First-principles data

1. CsAg3Se2 (C2/m): r2SCAN+rVV10 volume 25.6 Å³ per atom [observed: volume 26.02 Å³/atom (diffraction)]
2. Ba₃P₄ (No. 43): r2SCAN+rVV10 isochoric specific heat at 298 K 0.304 J/(g K)
3. Ba₄P₂O (No. 64), phosphorus 2p3/2 core state: HSE binding energy from the valence band top 126.45 eV
4. GaAs(100)–PdSn₄ interface: r2SCAN with HSE06 band edges (remark: this method failed its lab check) electron barrier 0.66 eV, hole barrier 0.57 eV
5. CaBi₂S₄ (No. 62): r2SCAN+rVV10 volume 25.1 Å³ per atom
6. Bi₂Al₄O₉ (No. 55), bismuth 4f core state, reference: bismuth, in space group 166: r²SCAN binding energy from the valence band top 157.28 eV, binding energy shift 0.28 eV, initial state part of the shift -1.26 eV, screening part of the shift 1.53 eV
7. CrAu₁₄Al (No. 38): r²SCAN plasma frequency 5.32 eV, rms Fermi velocity 7.94 ×10⁵ m/s, resistivity times mean free path 14.9 ×10⁻¹⁶ Ω m², lowest plasma frequency 5.18 eV, highest plasma frequency 5.42 eV, resistivity times mean free path along best axis 14.5 ×10⁻¹⁶ Ω m²
8. Ag₃SnP₇ (No. 11), free holes: HSE06 + SOC Seebeck coefficient at 300 K (doping 1e+18 per cm³) 512 μV/K, Seebeck coefficient at 300 K (doping 1e+19 per cm³) 317 μV/K, Seebeck coefficient at 300 K (doping 1e+20 per cm³) 143 μV/K, Seebeck coefficient at 300 K (doping 1e+21 per cm³) 44 μV/K
9. Si2ON2 (Cmc21), Si vacancy: r2SCAN with HSE06 band edges (remark: further charges may be stable) zero phonon line (electron capture at charge 0) 3.94 eV
10. TiNi₂Si₆ (No. 164), (0001)-plane biaxial strain: -2%: r²SCAN lattice constant a 3.621 Å, lattice constant c 10.82 Å, density 4.509 g/cm³, mean distance to the nearest neighbour 2.329 Å, shortest distance from Ti to its first shell of neighbours 2.576 Å, longest distance from Ti to its first shell of neighbours 2.749 Å
11. Cs2CaH2F2 (I4/mmm): r²SCAN r2SCAN gap without the coupling 3.95 eV
12. AgScO₂(011̄2) [R3̄m]/SnO₂(110) [P4₂/mnm] junction: r2SCAN+rVV10 work of separation 1.82 J/m², shortest distance across 2.06 Å, interface dipole -2.29 eV
13. KZn2InSe4 (I222): GGA-PBEsol formation energy -0.61 eV per atom
14. FeAlAm₃S₇ (No. 173): r²SCAN resistivity times mean free path along worst axis 120 ×10⁻¹⁶ Ω m², spin polarisation of current 100 %
15. TaPdPt₄ (No. 12): r²SCAN unscreened plasma energy of free electrons 4.27 eV, least unscreened plasma energy over polarisations 3.71 eV, sunlight absorbed by an opaque piece 39 %, daylight through a 10 nm film 14 %, width of hyperbolic range 0.00 eV, mean interband ε2 from 800 to 2500 nm 42
16. BiAs (bismuth arsenide) (No. 160): r2SCAN+rVV10 density 8.46 g/cm³, energy above competing phases -46 meV/atom, cohesive energy 2.85 eV/atom, states at Fermi level 0.02 per eV per atom